[DFT (r2SCAN)] KMnInF6 (space group Imma, No. 74): max. atomic spin moment ms = 4.610 μB
[PBE+U] NaCr7O12 (space group Im-3): max. atomic spin moment ms = 3.030 μB
[DFT (PBE)] LaGdO3 (space group P3m1, No. 156), biaxially strained by +2% in the (0001) plane, cell otherwise fixed: max. atomic spin moment ms = 6.776 μB, strain-induced change in total energy = 11.51 meV atom⁻¹, direction-averaged in-plane stress σip (positive for tension) = 5.977 GPa
[PBE+U] Gd2O2Se (space group P-3m1, No. 164), +1.5% strain along [0001], no Poisson relaxation: max. atomic spin moment ms = 6.843 μB
[DFT (r2SCAN)] Li2NiZrO4 (space group C2/m, No. 12), -2.4% strain applied along the [010] axis: max. atomic spin moment ms = 1.605 μB
[RPBE] KVF3 (space group Pm-3m, No. 221), with the lattice vectors of KMgF3: max. atomic spin moment ms = 2.721 μB
[DFT (PBEsol)] Li2MnO2F (space group Cc, No. 9), (010) surface plane, 8.7 Å thick: max. atomic spin moment ms = 2.971 μB
[PBE+U] Ba2FeGaF9 (space group P21): max. atomic spin moment ms = 3.770 μB
[DFT (PBE)] ScBiFe2O6 (space group R3, No. 146) (remark: not the ground state): max. atomic spin moment ms = 3.689 μB
[DFT (PBEsol)] CsVI3 (space group P63/mmc, No. 194): max. atomic spin moment ms = 2.475 μB [lab value: ordered moment 1.64 μB (for V, neutron diffraction)]
[DFT (PBEsol)] Nb2TiVSe8 (space group C2/m, No. 12) (remark: doubtful): max. atomic spin moment ms = 1.372 μB
[DFT (PBE)] LuCr4Si8 (space group I4/mmm): max. atomic spin moment ms = 0.000 μB